First-principles data

Mg3ZnO4 (P-6m2) was studied in Hartree-Fock, where its computed band gap equals 12.74 eV. Within vdW-DF-C09, Ca₆SnSiO₂ (Fm3̄m) is found to have a computed band gap of 0.00 eV. Within HSE12s, a (100) slab of Ba₂CdB₂O₆ (~8 Å thick) is found to have a computed band gap of 4.35 eV. KCaInI₄ (Pnma) was studied in r2SCAN, where its computed band gap equals 3.44 eV. Within evGW@r²SCAN, Te₃SeO₈ (Pm) is found to have a computed band gap of 5.46 eV. Within r²SCAN+D3(BJ)-ATM, Cu₂InGaSe₄ (I4̄) (+1% uniaxial strain parallel to [110]) is found to have a computed band gap of 0.34 eV. Measurements on TiOF2 (cubic, Pm-3m) find a band gap of 2.97 eV (powder, UV-Vis diffuse reflectance). Within r2SCAN, TiOF₂ (P4/mmm) is found to have a computed band gap of 2.58 eV. Within HSE06, Cs3K2NpO6 (C2/m) is found to have a computed band gap of 3.28 eV. BiS₃Cl₃ (P3̄) was studied in HSE06, where its computed band gap equals 2.72 eV. LiAg₂LaCl₆ (R3) was studied in HSE06, where its computed band gap equals 4.35 eV. Mg3Zn2Se5 (I-4m2) (+3% uniaxial strain along [110]) was studied in r²SCAN+D3(BJ), where its computed band gap equals 2.53 eV. TmAgSn (P6̄2m) was studied in r2SCAN (remark: 4f levels left out), where its computed band gap equals 0.00 eV.